[r²SCAN] Li₅Pt₂ in R3̄m: calculated density = 7.34 g/cm³, signed distance to the hull of all other phases (positive above) = 23 meV per atom, cohesive energy = 3.21 eV per atom, density of states at the Fermi energy = 0.22 per eV per atom
[PBEsol with the coupling to phonons] BaAlGe in P6₃/mmc: Sommerfeld coefficient = 7.92 mJ/(mol K²)
[DFT-LDA] LiRuGa₂ in Fm3̄m: bulk elastic modulus = 139 GPa
[HSE] Ge4Te3S in R3m: computed minimum direct band gap = 0.46 eV, calculated density = 5.46 g/cm³
[Boltzmann equation in PET-MAD, on a structure that the potential relaxed and DFT didn't] La₂Zn₃P₄ in P6₃/mmc, temperature: 300: relative weight of the Wigner coherence term in κ_lat at room temperature (BTE with an ML interatomic potential) = 4 %, Γ_4ph/Γ_total of heat-carrying modes (300 K, BTE, ML potential) = 17 %, Λ50 at room temperature (phonon BTE, MLIP) = 22.1 nm
[r²SCAN] orthorhombic beryllium silicon nitride in Pna2₁: mh* along the heaviest direction = 2.64 m_e, separation ΔE between the top valence band and the next lower band at the hole band edge = 0.02 eV, closest approach in energy of the next band to the lowest conduction band in the vicinity of the CBM = 0.22 eV, smallest energy separation to the next band among states near the valence band maximum = 0.00 eV, absolute CBM offset between spin channels = 0.00 eV, depth of the highest opposite-spin valence state below the valence band maximum = 0.00 eV
[a study of an altermagnet's splitting in HSE06 (with r²SCAN's k-mesh correction)] nickel chromate in Cmcm (remark: from a coarse k-mesh): HSE06-calculated average altermagnetic (AM) splitting of opposite-spin bands = 0.019 eV
[optB88-vdW] Cu₂NBr in P4̄m2, on the lattice of Cu2NCl: electronic density of states near the Fermi level (within about 0.2 eV) = 0.474 states/eV per atom, average electron speed at the Fermi level = 4.242 10⁵ m/s
[GGA-PBEsol] RhPtNiAl3 in P4mm: volume = 13 Å³/atom
[PET-MAD-S 1.6+D3(BJ) (machine-learned potential)] wolframite-type scandium tantalate, -1.5% biaxial strain in the (001) plane: minimum optical phonon frequency ω_min at the Γ point (imaginary modes negative) = 113.8 cm^-1
[r²SCAN] TbNi₂As₂ in I4/mmm (remark: 4f moments left out): net magnetization = 0.0 Bohr magnetons per atom
[r²SCAN] Th2BeAl2Si in Imm2: ΔHf = -0.6 eV per atom
[DFT-LDA] hafnium silicon selenide in P4/nmm: volume = 17 Å³/atom [expt.: volume = 18.27 Å³/atom (diffraction)]
[r²SCAN+rVV10] BiInTe₂ in R3̄m: ΔHf = -0.3 eV per atom
[r²SCAN+rVV10] CsTlO in C2/m: net magnetization = 0.0 Bohr magnetons per atom
[r²SCAN+U] Sr₂MnFeO₆ in Fm3̄m: calculated density = 5.56 g/cm³, signed distance to the hull of all other phases (positive above) = 26 meV per atom, density of states at the Fermi energy = 0.32 per eV per atom
[GGA-PBEsol] quartz (silicon dioxide) in P3₁21, -1% biaxial strain in the (0001) plane: lattice constant a = 4.909 Å, cell parameter along the c axis = 5.464 Å, calculated density = 2.625 g/cm³, nearest-neighbor distance averaged over all atoms = 1.620 Å, shortest Si–neighbor distance in the first coordination shell = 1.620 Å, maximum distance from Si to its first-shell neighbors = 1.625 Å [expt.: unstrained SiO2 (α-quartz (low quartz), P3121): density = 2.65 g/cm³; unstrained SiO2 (α-quartz, P3221): a = 4.914, c = 5.405 Å]
[r²SCAN] Hf₃Ni₂Os₃B₂ in Pmc2₁: calculated density = 15.36 g/cm³, signed distance to the hull of all other phases (positive above) = 18 meV per atom, cohesive energy = 7.16 eV per atom, density of states at the Fermi energy = 0.33 per eV per atom
[r²SCAN+U] Yb6Ni3Al7O24 in I-43d (remark: the magnetic order is undecided): net magnetization = 0.0 Bohr magnetons per atom
[a learned potential, harmonic, on a structure that the potential relaxed and DFT didn't] ZnOH₂I₂ in P2₁: lowest zone-center optical phonon frequency (MLIP, imaginary shown as negative) = 26 cm^-1, MLIP highest zone-center phonon frequency without the non-analytical correction = 3735 cm^-1, lowest cell-doubling zone-boundary phonon frequency (MLIP, imaginary modes shown as negative) = 12 cm^-1, largest imaginary phonon frequency from a machine-learning potential (given as negative, 0 if none) = 0 cm^-1, upper limit of the phonon spectrum predicted by an ML potential = 3751 cm^-1, first moment of the normalised phonon DOS from a machine-learned potential = 647 cm^-1
[PET-OMAD-S (machine-learned potential)] B₂NP in P3m1: minimum optical phonon frequency ω_min at the Γ point (imaginary modes negative) = 269.8 cm^-1
[PW91] Ca₃GeAs in Pm3̄m: electronic density of states near the Fermi level (within about 0.2 eV) = 0.929 states/eV per atom, polycrystalline shear modulus in the Voigt-Reuss-Hill approximation = 19.31 GPa, aggregate Young's modulus Y (VRH) = 48.51 GPa, C11 = 80.14 GPa, C12 = 9.69 GPa, C44 = 12.60 GPa
[GW (G₀W₀@PBE)] AlSb in F-43m: computed Eg = 1.6 eV [expt.: band gap = 1.58 eV (sphalerite, 300 K, indirect)]
[r²SCAN] Fe₂H in P4̄m2: calculated density = 7.14 g/cm³, signed distance to the hull of all other phases (positive above) = 62 meV per atom, cohesive energy = 3.83 eV per atom, density of states at the Fermi energy = 0.26 per eV per atom